Computed values

| compound | space group | system | measured | functional | remark | result |
|---|---|---|---|---|---|---|
| hexagonal perovskite Ba5Ta4O15 | - | O 1s | - | HSE | - | binding energy from the valence band top 526.40 eV |
| cubic caesium calcium chloride | - | - | - | PBE+D3 | - | computed least direct gap 5.70 eV |
| Sc3C2 | C2/m | - | - | r²SCAN | - | volume 16.0 Å³/atom |
| a-Hf–Ta–O (17.4 at.% Hf, 13.7 at.% Ta and 68.9 at.% O) | - | - | - | r²SCAN with HSE06's shift | a learned potential made the glass | computed Tauc gap 5.021 eV; refractive index at 633 nm 2.065 |
| dhcp palladium | - | - | Pd (Fm-3m): plasma energy = 5.46 eV (Drude fit by eye to infrared optical constants) | r²SCAN | - | plasma frequency 6.05 eV; rms Fermi velocity 3.94 ×10⁵ m/s; resistivity times mean free path 6.85 ×10⁻¹⁶ Ω m²; lowest plasma frequency 5.42 eV; highest plasma frequency 6.34 eV; resistivity times mean free path along best axis 6.32 ×10⁻¹⁶ Ω m² |
| monoclinic ScAu6Zn | C2/m | C2/m ordering | - | HSE | doubtful: it includes the strain energy of another functional's geometry | energy relative to the P4/mmm order 2.354 meV/atom |
| orthorhombic La2Au3Zn5 | Ibam | - | - | r²SCAN | - | interband ε2 (3 eV) 7.7; interband ε2 (5 eV) 7.3 |
| InSbO3 | R3m | - | - | r²SCAN | - | non-polar reference's energy above the crystal 751 meV/atom |
| orthorhombic magnesium dihydride (MgH2) | Pbca | - | - | r²SCAN shifted to the HSE06 gap | - | onset of direct absorption at 1 per μm 4.15 eV; computed onset above band gap 1.19 eV; onset of direct absorption at 10 per μm 5.18 eV; direct absorption at 589 nm 0.00 per μm; efficiency of an ideal solar cell 0.5 μm thick by direct absorption 0.4 % |
| orthorhombic lanthanum orthotantalate (LaTaO4) | Pbca | - | - | HSE | - | computed band gap 4.20 eV |
| 4H-germanium | - | 600 K | - | r²SCAN | - | lattice thermal conductivity 21 W/(m K); isotopically pure lattice thermal conductivity 22 W/(m K); lattice thermal conductivity in 100 nm grains 10 W/(m K); lattice thermal diffusivity 12 mm²/s; isochoric heat capacity 1.78 MJ/(m³ K); heat capacity weighted anharmonic linewidth percent of frequency 1.0 |
| tetragonal ordered ZnTe0.5Se0.5 | I-42d | substitutional lithium on the zinc site, in the growth limit that most favours this defect | - | r²SCAN+rVV10 with HSE06 band edges | - | formation energy with Fermi level in mid gap 0.01 eV |
| tetragonal AgGa4AlSe8 | P-42m | - | - | GGA-PBEsol | - | formation energy -0.56 eV/atom |
| cubic Y2NiZn | Fm-3m | - | - | GGA-PBEsol | - | Poisson's ratio (Hill average) 0.300 |
| MgPdO3 | P6322 | - | - | r²SCAN+D3(BJ) | - | lowest optical phonon at the zone centre (negative if imaginary) 175.4 cm⁻¹; mean electronic relative permittivity 5.940; long-wavelength refractive index (mean over directions) 2.437 |
| YGa2/β-Ga2O3(100) contact | - | - | - | r²SCAN with HSE06 band edges | this method failed its lab check | electron barrier -0.12 eV; hole barrier 4.30 eV |
| rhombohedral PbHfS3 | R3m | - | - | HSE | - | computed smallest direct gap 2.486 eV; energy relative to the Pm-3m structure -118.1 meV/atom |
| tetragonal Ag4Zn5 | I4/mmm | (100) facet, film 12.4 angstroms in thickness | - | PET-OMat-S (machine-learned potential) | - | surface energy 0.83 J/m2 |
| tetragonal CaPb4S5 | I4/m | - | - | GGA-PBEsol | - | bulk modulus 60 GPa |
| monoclinic RbLu(SO4)2 | P2/c | electron carriers | - | r²SCAN+SOC | - | Seebeck coefficient at 300 K (doping 1e+18 per cm³) -405 μV/K; Seebeck coefficient at 300 K (doping 1e+19 per cm³) -214 μV/K; Seebeck coefficient at 300 K (doping 1e+20 per cm³) -61 μV/K |
| triclinic ordered WS0.5Se1.5 | P-1 | - | - | rVV10 | without LO-TO splitting | highest zone-center phonon frequency 394 cm-1 |
| orthorhombic Te2SeO7 | Pmn2_1 | substitutional aluminum on the tellurium site, atomic chemical potentials pinned by the products of host decomposition | - | r²SCAN+rVV10 with HSE06 band edges | further charges may be stable | formation energy with Fermi level in mid gap 0.51 eV |
| rhombohedral La2MgGeO6 | R-3 | substitutional nitrogen on the oxygen site, in the growth limit that most favours this defect | - | r²SCAN with HSE06 band edges | - | formation energy with Fermi level at valence band top (charge +2) 0.25 eV; formation energy with Fermi level at valence band top (charge 0) 2.95 eV; formation energy with Fermi level at valence band top (charge -1) 5.00 eV |
| Sr2MgGe2O7 melilite | - | substitutional fluorine on the oxygen site, site 4e, (x, y, z) = (0.36, 0.86, 0.73), μ limit with the lowest defect E_form | - | r²SCAN with HSE06 band edges | - | formation energy with Fermi level at valence band top (charge +1) -2.29 eV; formation energy with Fermi level at valence band top (charge 0) 1.86 eV; formation energy with Fermi level at valence band top (charge -1) 5.66 eV |